[r2SCAN+U] LaCoSeO6 in P312: atomic volume = 12 Å³ per atom
[r2SCAN] NbNi14In in P4/mmm: atomic volume = 11 Å³ per atom
[r2SCAN] Ti2NbIn in Cmcm: atomic volume = 18 Å³ per atom
[r2SCAN] SnTa3(PO4)6 in R3: atomic volume = 14 Å³ per atom
[PBEsol] AcZn2PN4 in I-42m, biaxial ε∥ = +2.25%, (100) plane: atomic volume = 13 Å³ per atom
[vdW-DF3-opt2] CrCl2 in Pnnm: atomic volume = 22 Å³ per atom; vs lab value: volume = 23.00 Å³/atom (diffraction)
[r2SCAN] K2Cu3US5 in Cmcm: atomic volume = 22 Å³ per atom; vs lab value: volume = 21.63 Å³/atom (153 K, diffraction)
[PET-OMat-S (machine-learned potential)] HfPbSi2O8 in I-4m2: atomic volume = 12 Å³ per atom
[PBEsol] SbRhF6 in R-3: atomic volume = 15 Å³ per atom
[r2SCAN] SrNiPt in P-6m2: atomic volume = 22 Å³ per atom
[HSE06] ZnTiN2 in Pna21: atomic volume = 12 Å³ per atom
[PET-MAD-S 1.6 (machine-learned potential)] Sn2Pb3Si3 in Amm2: atomic volume = 31 Å³ per atom